First-principles data

| Formula | Symmetry | System | measured | Functional | Result |
|---|---|---|---|---|---|
| Sr2AgO2I | No. 166 | lattice parameters set to Sr2AgO2Br values | - | DFT-PBEsol | computed smallest direct gap 2.786 eV |
| KBeAs | No. 187 | - | - | DFT-r2SCAN | computed smallest direct gap 1.497 eV |
| CBrN | No. 59 | (010) biaxial strain, ε = -1.6% | - | HSE06+D3 | computed smallest direct gap 6.510 eV; energy relative to the unstrained cell 1.665 meV/atom; mean in-plane stress, positive in tension -0.612 GPa |
| BaIn2O4 | No. 166 | strained +1.8% in shear between [1-100] and [11-20] | unstrained BaIn2O4 (monoclinic, P21/c): band gap = 2.8 eV (powder, diffuse reflectance) | HSE06+D3 | computed smallest direct gap 2.708 eV; energy relative to the unstrained cell 0.335 meV/atom; shear stress 0.350 GPa |
| Cs3TaO4 | No. 44 | - | - | LDA+U | computed smallest direct gap 3.094 eV |
| Be5Se2Te3 | No. 119 | 6 GPa | - | sX-LDA | computed smallest direct gap 2.065 eV |
| BaSnTeO6 | P-6c2 | - | - | DFT-PBEsol | computed smallest direct gap 2.989 eV |
| C18H10Te2 | No. 14 | - | - | r²SCAN+D4 | computed smallest direct gap 2.228 eV |
| As4Se5 | No. 11 | - | - | HSE12s | computed smallest direct gap 2.283 eV |
| LuTlS2 | R-3m | - | - | SCAN | computed smallest direct gap 2.850 eV |
| Sn6SiO8 | No. 216 | - | - | DFT-r2SCAN | computed smallest direct gap 2.043 eV |
| CsCaP | No. 129 | (001) biaxial strain, ε = -1% | - | DFT-HSE06 | computed smallest direct gap 2.642 eV |
| baddeleyite-type hafnium(IV) oxide | - | - | smallest direct gap = 5.61 eV (monoclinic, powder, 300 K, diffuse reflectance) | DD-PBE0 | computed smallest direct gap 6.053 eV |
| Sc2S2Te | No. 71 | (100) biaxial strain, ε = +4.5% | - | DFT-PBEsol | computed smallest direct gap 1.053 eV |
| pyrochlore yttrium zirconate | - | uniaxial [001] strain of +3.6%, laterally clamped | - | DFT-HSE06 | computed smallest direct gap 4.503 eV; energy relative to the unstrained cell 15.82 meV/atom; uniaxial stress, positive in tension 10.97 GPa |
| SrYAuS3 | No. 63 | - | - | HLE17 | computed smallest direct gap 2.380 eV |
| wurtzite zinc monosulfide | - | (10-10) biaxial strain, ε = -1% | unstrained ZnS (2H, P63mc): band gap = 3.91 eV (2 K, gap at Gamma) | vdW-DF-cx | computed smallest direct gap 2.372 eV |
| C5H8Cl8V2O5 | No. 14 | lattice parameters set to C5H8Cl8Nb2O5 values | - | DD-r²SCANH | computed smallest direct gap 3.211 eV |
| potassium metaniobate (KNbO3) | No. 148 | - | - | MS2 | computed smallest direct gap 4.237 eV |
| SrPtF | No. 166 | - | - | B1WC | computed smallest direct gap 1.606 eV |
| Li2Ge2Te3 | No. 12 | - | - | DFT-HSE06 | computed smallest direct gap 1.212 eV; median energy of the optical transitions 2.700 eV |
| rocksalt baria | - | 2 GPa | BaO (NaCl type, Fm-3m) at ambient pressure: smallest direct gap = 3.98 eV (single crystal, 2 K, direct gap at X point) | PBEsol+D3(BJ) | computed smallest direct gap 1.758 eV |
| LiZnSeCl | R3m | - | - | DFT-PBEsol | computed smallest direct gap 2.048 eV |
| CsLi2Sb | No. 59 | (100) surface plane, 14.3 Å slab | - | r²SCAN+SOC | computed smallest direct gap 1.494 eV |